When I4/mmm Mn2Au(001) on I41md NbAs(001) is calculated with r2SCAN+rVV10, the shortest nearest-neighbor distance across the interface is 2.61 Å. We ran HSE06 with r2SCAN's spin-orbit shift on the MoSSe/PtSeS vdW heterojunction and found that its calculated bandgap of PtSeS is 2.11 eV and its calculated bandgap of MoSSe is 1.94 eV. When PbSnO3 in R-3c is calculated with HSE06 hybrid DFT, the calculated minimum direct band gap is 3.885 eV. As measured, PbSnO3 (Fd-3m) has a band gap of 2.8 eV (powder, UV-vis diffuse reflectance). When Mg3Pt2 in P-3m1 is calculated with r2SCAN meta-GGA, the volume per atom is 18.4 Å³ per atom. We ran r2SCAN meta-GGA on amorphous Fe56Co19B15W10 (remark: a learned potential made the glass) and found that its mass density (ρ) is 9.29 g cm⁻³. When ZnSnP2O7 in P-1 is calculated with r2SCAN meta-GGA, the mean Bader basin volume V_Bader of Zn is 10.6 Å3, the mean Bader basin volume V_Bader of Sn is 19.4 Å3, the mean Bader basin volume V_Bader of P is 2.8 Å3 and the mean Bader basin volume V_Bader of O is 14.5 Å3. We ran HSE06 hybrid DFT on Zr3Ga in Pm-3m (remark: doubtful: it includes the strain energy of another functional's geometry) and found that its E_f is -0.33 eV per atom. We ran r2SCAN meta-GGA on Ti2Fe2IrPtGa2 in P-4m2 and found that its absolute value of eQV_zz/h at the gallium nucleus is 4.35 MHz and its highest ν_NQR(Ga) is 2.29 MHz. When KSb in P21/c (based on the r²SCAN-rVV10 crystal structure) is calculated with HLE17, the calculated min. direct gap is 1.02 eV. Experimentally, KSb (P21/c) has a band gap of 0.9 eV. When CaCuAu in C2/m is calculated with r2SCAN meta-GGA, the elastic stiffness constant C11 is 93.7 GPa, the elastic stiffness constant C12 is 57.9 GPa, the elastic stiffness constant C13 is 52.7 GPa, the elastic stiffness constant C22 is 119 GPa, the elastic stiffness constant C23 is 60.6 GPa and the elastic stiffness constant C33 is 111 GPa. We ran r2SCAN meta-GGA on BaCu3S3 in Pm-3n and found that its electron occupation of the 5p subshell per barium atom is 6.0, its Ba 5p-band center vs. E_F (occupied states) is -14.10 eV, its electron occupation of the 3d subshell per copper atom is 9.7, its Cu 3d-band center vs. E_F (occupied states) is -2.73 eV, its electron occupation of the 3p subshell per sulfur atom is 5.1 and its S 3p-band center vs. E_F (occupied states) is -4.15 eV. We ran HSE06 hybrid DFT on MgGaAl in Imma and found that its softest optical mode frequency at q = 0 (negative if unstable) is 59.21 1/cm. We ran r2SCAN+U on BaFe2F8 in C2 and found that its energy above the convex hull is 4 meV/atom and its calculated density is 4.35 g cm⁻³. We ran r2SCAN meta-GGA on Sc6Co2In in Immm and found that its elastic shear modulus is 39.8 GPa, its Young's modulus is 101 GPa, its ν is 0.27, its calculated density is 4.56 g cm⁻³, its inverse volume compressibility is 73.6 GPa and its universal anisotropy factor A_U is 0.09. When N on O's site in SrAu2O4 in I41/a is calculated with r2SCAN with HSE06 band edges, the ZPL (h⁺ capture at q = -1) is 2.56 eV, the lattice relaxation energy for hole capture by the -1 charge state is 0.30 eV, the mean energy of the phonons coupled to hole capture by a centre of charge -1 is 51 meV, the lower limit of the Huang-Rhys parameter for hole capture at q = -1 is 5.8, the classical NMP hole-capture barrier (initial charge state -1) is 4.33 eV and the peak emission energy E_em for hole capture at charge -1 (if radiative) is 2.26 eV. We ran r2SCAN+rVV10 on KLaS2 in P63/mmc and found that its electron effective mass m* is 0.75 m_0. We ran r2SCAN meta-GGA on Zr3MnIr2 in P4/mmm and found that its magnetization M is 0.00 Bohr magnetons per atom. When YHf2B6 in P6/mmm is calculated with r2SCAN meta-GGA, the electron occupation of the 4d subshell per yttrium atom is 2.2, the Y 4d-band center vs. E_F (occupied states) is -3.42 eV, the electron occupation of the 5d subshell per hafnium atom is 2.9, the Hf 5d-band center vs. E_F (occupied states) is -3.18 eV, the electron occupation of the 2p subshell per boron atom is 2.5 and the B 2p-band center vs. E_F (occupied states) is -4.01 eV. We ran r2SCAN with HSE06 band edges on As vacancy in Ga4AsP3 in P-43m (remark: further charges may be stable) and found that its transition level ε(+3/+1) measured from the VBM is 0.07 eV, its transition level ε(+3/+1) measured down from the CBM is 1.87 eV, its transition level ε(+1/-1) measured from the VBM is 0.86 eV, its transition level ε(+1/-1) measured down from the CBM is 1.08 eV, its transition level ε(-1/-3) measured from the VBM is 1.86 eV and its transition level ε(-1/-3) measured down from the CBM is 0.08 eV. We ran r2SCAN meta-GGA on K4CdP2 in R-3m and found that its volume per atom is 36.1 Å³ per atom. We ran r2SCAN meta-GGA on VCrRh2 in P4/mmm and found that its absolute value of eQV_zz/h at the chromium nucleus is 6.18 MHz, its highest ν_NQR(Cr) is 3.09 MHz, its V_zz(Rh) is 4.37 ×10²¹ V/m² and its EFG asymmetry (Rh) is 0.24. We ran r2SCAN meta-GGA on Ir4Zn2SnGe in P4/mmm and found that its bulk elastic modulus is 230 GPa. When TiNb2Ge in Cmcm is calculated with r2SCAN meta-GGA, the free-carrier plasma energy without interband screening is 3.76 eV, the smallest principal Drude plasma energy ħω_p is 2.74 eV, the lowest bulk plasmon energy is 19.47 eV, the plasmonic FOM (−Re ε/Im ε) at 633 nm is 0.17, the fraction of incident sunlight absorbed by an opaque specimen is 38 % and the luminous transmittance T_lum for a 10 nm thin film is 22 %. When a film of F-43m CuCl (110) on I-42d CuAlS2 (110) is calculated with r2SCAN+rVV10, the interface separation energy is 0.913 J m-2, the shortest nearest-neighbor distance across the interface is 2.16 Å and the interface dipole is -0.615 eV.